Computed values

1. TiPd6Te (P4/mmm): r²SCAN λ at the reflectance dip 490 nm, reflectance at the local minimum of the reflection spectrum 56 %
2. tetragonal EuCo2As2 (I4/mmm): r²SCAN shear modulus G 54.2 GPa, Young's modulus (Y) 134 GPa, negative ratio of transverse to axial strain 0.24, ρ 8.29 g/cc, bulk modulus −V(∂P/∂V) 81.9 GPa, Ranganathan–Ostoja-Starzewski anisotropy index 1.0; vs experiment: bulk modulus 48 GPa (powder, synchrotron XRD in a diamond anvil cell)
3. NbWRu6Si4 (I4/mmm), at 2 GPa: GGA-PBEsol lowest zone-center optical phonon frequency (negative if imaginary) 72.10 cm^-1
4. tetragonal LaHfIr2Zn (I-4m2): r²SCAN perceptual lightness L* 77, color coordinate a* 0.00, color parameter b* 2, CIELAB chroma C* 2
5. rhombohedral SbRuO3 (R3c): vdW-DF-cx formation energy from the elements -1.07 eV per atom
6. α-ThSi2-type LaGe2, +1% uniaxial strain along [001]: HSE volume 24.0 Å^3/atom
7. heideite (FeTi2S4): r²SCAN magnetization 0.21 T, spin polarization at the Fermi level -65 %
8. hexagonal V3AlN2 (P63/mmc): GGA-PBEsol theoretical electronic band gap 0.00 eV
9. orthorhombic ScUS3 (Cmcm): r²SCAN EFG Vzz (Sc) -1.18 ×10²¹ V/m², Sc quadrupolar asymmetry parameter ηQ 0.21, size of the Sc NMR quadrupolar coupling CQ 6.29 MHz, max. NQR freq. (Sc) 1.34 MHz
10. orthorhombic Ca2TiO4 (Pnma), positive charge carriers (holes): HSE06 + spin-orbit coupling (PF/τ)_max (300 K) 9.1 ×10¹⁰ W/(m K² s), (PF/τ)_max (600 K) 13 ×10¹⁰ W/(m K² s), (PF/τ)_max (900 K) 15 ×10¹⁰ W/(m K² s)
11. FePt2 (I4/mmm): r²SCAN magnetization 1.05 T, spin polarization at the Fermi level -41 %
12. monoclinic Cd3Te2Se (Cc), F_Se: HSE trap level Et − Ev (+/0) 1.46 eV, trap depth Ec − Et (+/0) 0.01 eV
13. orthorhombic Nb12Pt3In (Pmmm): r²SCAN number of electrons in occupied 4d states per Nb atom 4.2, DOS-weighted average of E − EF over occupied Nb 4d states -2.22 eV, number of electrons in occupied 5d states per Pt atom 8.7, DOS-weighted average of E − EF over occupied Pt 5d states -4.38 eV, number of electrons in occupied 5s states per In atom 1.0, DOS-weighted average of E − EF over occupied In 5s states -6.78 eV
14. orthorhombic Al2VO5 (Cmcm): HSE theoretical Eg (direct) 2.27 eV, ρ 3.85 g/cc, E_hull (compound itself excluded from the hull) 27 meV/atom
15. rhombohedral Li3RhO3 (R-3): r²SCAN energy above hull (E_hull) 33 meV/atom, cohesive energy 4.30 eV per atom, ρ 4.56 g/cc
16. cubic Zr3HgO (Pm-3m): GGA-PBEsol bulk modulus B0 151 GPa